FeHfSbO6 (space group No. 102), at T = 600 K | r2SCAN+U | median free path (heat carriers) 31 nm | median speed (heat carriers) 3.2 km/s | median lifetime (heat carriers) 8.7 ps
WSeS (space group No. 164), electron carriers | r2SCAN + spin-orbit coupling (remark: The undoped crystal's own electrons and holes change the coefficient by 10 μV/K or more up to 10¹⁹ per cm³ at 900 K, and the second set's often at heavier doping and lower temperature too. Those values hang on the gap, and on giving electrons and holes the same relaxation time. r2SCAN usually makes a gap too narrow. HSE06 gives these bands a gap of 0.96 eV) | Seebeck coefficient at 600 K (doping 1e+18 per cm³) -563 μV/K | Seebeck coefficient at 600 K (doping 1e+19 per cm³) -372 μV/K | Seebeck coefficient at 600 K (doping 1e+20 per cm³) -178 μV/K | Seebeck coefficient at 600 K (doping 1e+21 per cm³) -68 μV/K
ordered SrPd2In1.5Ga0.5 (space group No. 115) | r²SCAN | absorption of a small sphere in water (400 to 700 nm) 36 μm²/μm³ | absorption of a small sphere in water (700 to 1350 nm) 3.9 μm²/μm³
Ta4Nb4Au (space group I4/mmm) | r²SCAN | states at the Fermi level per eV per atom of its element (Ta 5d) 0.74 | states at the Fermi level per eV per atom of its element (Nb 4d) 0.67 | states at the Fermi level per eV per atom of its element (Au 5d) 0.13
Pt(110) contact on AlInP2(100) [zincblende (110)] | r2SCAN+rVV10 with HSE06 band edges (remark: this method failed a lab check: a barrier's change between two metals on one substrate) | electron barrier 1.20 eV | hole barrier 0.990 eV
C6H18Cl4N2Pt (space group No. 14) | r2SCAN+rVV10 | volume 10.0 Å³/atom; vs measured: volume = 10.65 Å³/atom (293 K, diffraction)
SrMoNiP2 (space group No. 119) | r²SCAN | interband ε2 (3 eV) 9.1 | interband ε2 (5 eV) 6.3
Sr2CoB2O6 (space group C2/m) | WC | calculated band gap 0.28 eV; vs measured: band gap = 3.5 eV (powder, UV-vis diffuse reflectance)
V2OF4 (space group P-1) | HSE | calculated widest gap near the Fermi level 2.744 eV | calculated gap between filled and empty levels 2.744 eV | largest spin moment on one atom 1.595 μB
Rb2CeThS4 (space group No. 10) | r2SCAN+rVV10 | electrons per atom (filled shells, Th 5f) 0.5 | band centre from the Fermi level (filled shells, Th 5f) -3.71 eV | electrons per atom (filled shells, S 3p) 4.8 | band centre from the Fermi level (filled shells, S 3p) -4.24 eV
Er2Au2In (space group No. 127) | r²SCAN | elastic constant (C11) 137 GPa | elastic constant (C12) 77.3 GPa | elastic constant (C13) 76.4 GPa | elastic constant (C33) 120 GPa | elastic constant (C44) 50.2 GPa | elastic constant (C66) 44.1 GPa
Li4RhPdTl2 (space group No. 115) | r²SCAN | absorption of a small sphere in water (400 to 700 nm) 32 μm²/μm³ | absorption of a small sphere in water (700 to 1350 nm) 3.9 μm²/μm³
BaFeN2 (130) (space group No. 64), top layer Ba, then N, Fe, N and Ba | r²SCAN (remark: The ionisation energy lies outside the usual range, so it may be wrong) | calculated gap at face 0.28 eV
CaZn2As2(0001) on cubic CdSe(111)A | r2SCAN+rVV10 | work of separation 0.84 J/m² | shortest distance across 2.65 Å | interface dipole 0.40 eV
Ta3Tl (space group No. 123) | GAM | density of states within about 0.2 eV of the Fermi level 0.561 states/eV per atom | mean Fermi velocity 3.958 10⁵ m/s
MgNb2O6 (space group No. 136) | r²SCAN (remark: has imaginary modes; without LO-TO splitting) | top optical phonon 864 cm-1; vs measured: MgNb2O6 (Pbcn): highest zone-centre phonon = 906.8 cm⁻¹ (powder, doped, Raman)
interface between Ga(010) and Al2O3(0001) (corundum type) | r2SCAN+rVV10 | spacing 2.23 Å
Li3AuO3 (space group P42/mnm) | r2SCAN+rVV10 | net moment 0.00 μB/atom
BaCu2InSn (space group I-4m2) | GGA-PBEsol | calculated band gap 0.00 eV
FrNiCoF6 (space group No. 74) | r2SCAN+U | isochoric specific heat at 298 K 0.425 J/(g K)
Cd2P3I (space group No. 15) | r²SCAN | elastic constant (C46) -4.4 GPa
CaPt2O6 (space group No. 162) | r²SCAN | magnetisation 0.20 T | spin polarisation at Fermi level -99 %
ZrNi2P2 (space group No. 164) | GGA-PBEsol (remark: without LO-TO splitting) | top optical phonon 384 cm-1
MgAs2O4 (space group No. 135) | r²SCAN | energy above hull 0.0 meV/atom | cohesive energy 4.51 eV/atom | density 4.04 g/cm³
cubic Sc2O3 (space group No. 206), F dopant on an O site next to an interstitial H atom | PBE0 | transition level above valence band (+2/0) 3.87 eV | transition level above valence band (0/-1) 5.92 eV | transition level above valence band (-1/-2) 5.99 eV
La2Sc2Bi2P (space group No. 139) | r2SCAN+rVV10 | interband ε2 (0.5 eV) 36 | interband ε2 (0.75 eV) 17 | interband ε2 (1 eV) 13 | interband ε2 (1.25 eV) 12 | interband ε2 (1.5 eV) 10 | interband ε2 (2 eV) 9.9
AlB2-type MnB2, sheared by +3.38% between the [0001] and [11-20] axes | r²SCAN | mean distance to the nearest neighbour 1.912 Å | shortest distance from Mn to its first shell of neighbours 2.267 Å | longest distance from Mn to its first shell of neighbours 2.334 Å
ordered In0.5GaAl0.5PN (space group No. 3), -2% axial strain in the [010] direction | r²SCAN | calculated band gap 0.00 eV
BiPtO3 (space group No. 11) | r²SCAN | bulk modulus 151 GPa
Mg8IrAu2 (space group No. 12) | r²SCAN | absorption of a small sphere in water (400 to 700 nm) 17 μm²/μm³ | absorption of a small sphere in water (700 to 1350 nm) 3.5 μm²/μm³
CaInTaO5 (space group No. 15) | r2SCAN shifted to the HSE06 gap | refractive index at long wavelengths 1.90 | electronic permittivity 3.61 | refractive index at 589 nm 1.94 | birefringence at long wavelengths 0.029 | birefringence at 589 nm 0.032 | Abbe number 31
MgGa4O7 (space group No. 15) | HSE | calculated widest gap near the Fermi level 4.517 eV | calculated gap between filled and empty levels 4.517 eV